Simulation summary

MoLiCl$_{6}$ (R$\bar{3}$) / PBEsol / density of states within about 0.2 eV of the Fermi level: 0.581 states/eV per atom / spin polarisation near the Fermi level: 98.72 % / shear modulus (Hill average): 11.41 GPa / Young's modulus (Hill average): 28.12 GPa / elastic constant C11: 29.99 GPa / elastic constant C12: 8.30 GPa
Mn$_{2}$Ti$_{3}$Si$_{3}$ (Cmcm) / r2SCAN / elastic constant (C11): 166 GPa / elastic constant (C12): 89.8 GPa / elastic constant (C13): 88.2 GPa / elastic constant (C22): 206 GPa / elastic constant (C23): 80.4 GPa / elastic constant (C33): 260 GPa
orthorhombic ZrGeTe$_{4}$ (010) with a CrB-type TaB (010) overlayer / r2SCAN+rVV10 with HSE06 band edges (remark: this method failed a lab check: a barrier's change between two metals on one substrate) / electron barrier: 0.24 eV / hole barrier: 0.40 eV
ZrAg$_{4}$Se$_{4}$ (I$\bar{4}$2m) / r2SCAN + SOC / undoped Seebeck coefficient with scattering by density of states (900 K): -750 μV/K
BeSe$_{2}$ (P6$_{3}$/mmc), at a pressure of 2 GPa / rMS-RPBEl / density of states within about 0.2 eV of the Fermi level: 0.132 states/eV per atom / enthalpy relative to the Pnnm structure: 75.78 meV/atom
BiSnAu$_{4}$La$_{2}$ (P$\bar{3}$m1) / r2SCAN / mean Bader basin volume (La): 21.8 Å³ / mean Bader basin volume (Au): 25.0 Å³ / mean Bader basin volume (Sn): 25.8 Å³ / mean Bader basin volume (Bi): 28.7 Å³
zinc-blende Ge$_{0.5}$Si$_{0.5}$, Ca dopant on a Ge site (Ca$_{\mathrm{Ge}}$) / r2SCAN with HSE06 band edges (remark: further charges may be stable) / zero phonon line (electron capture at charge 0): 0.60 eV / mean phonon energy (electron capture at charge 0): 24 meV
KAuSe (Cmcm) / HSE06 / formation energy: -0.83 eV/atom
InCuNiSc (F$\bar{4}$3m) / r2SCAN / absorption of a small sphere in water (400 to 700 nm): 22 μm²/μm³ / absorption of a small sphere in water (700 to 1350 nm): 5.9 μm²/μm³
monoclinic As$_{2}$Te$_{3}$ / r2SCAN+rVV10 / volume: 29.4 Å³/atom [observed: volume 28.35 Å³/atom (300 K, diffraction)]
Ni$_{2}$Ti$_{3}$Zr$_{2}$ (C2/m) / r2SCAN / elastic constant (C46): -6.8 GPa
BeCdSe$_{2}$ (Pna2$_{1}$) / perturbation theory (r2SCAN) / electronic permittivity, as AMSET was given it: 6.1
AlLiSi$_{2}$O$_{6}$ (C2/c) / r2SCAN / volume: 9.7 Å³/atom [observed: volume 9.76 Å³/atom (298 K, diffraction)]
C4H12N6 (P21/c) / r2SCAN+rVV10 / volume: 7.4 Å³/atom [observed: volume 7.92 Å³/atom (295 K, diffraction)]
Ag$_{2}$GeO$_{3}$ (P2$_{1}$2$_{1}$2$_{1}$), n-type carriers / r2SCAN + SOC (remark: The undoped crystal's own electrons and holes change the coefficient by 10 μV/K or more up to 10¹⁸ per cm³ at 600 K and up to 10¹⁹ at 900 K, and the second set's often at heavier doping and lower temperature too. Those values hang on the gap, and on giving electrons and holes the same relaxation time. r2SCAN usually makes a gap too narrow. HSE06 gives these bands a gap of 1.29 eV) / Seebeck coefficient at 600 K (doping 1e+18 per cm³): -330 μV/K / Seebeck coefficient at 600 K (doping 1e+19 per cm³): -296 μV/K / Seebeck coefficient at 600 K (doping 1e+20 per cm³): -122 μV/K
glassy Si$_{36.36}$O$_{45.45}$N$_{18.18}$, Pt dopant on a Si site (Pt$_{\mathrm{Si}}$), site-to-site average / HSE06 (remark: this method missed its lab check in oxides; a learned potential made the glass; HSE06 spreads holes too much in silica; only 3 of 6 sites gave a value) / vertical level above valence band (charge +1 to 0): 0.81 eV / vertical level below conduction band (charge +1 to 0): 4.64 eV / vertical level above valence band (charge -1 to 0): 0.90 eV / vertical level below conduction band (charge -1 to 0): 4.55 eV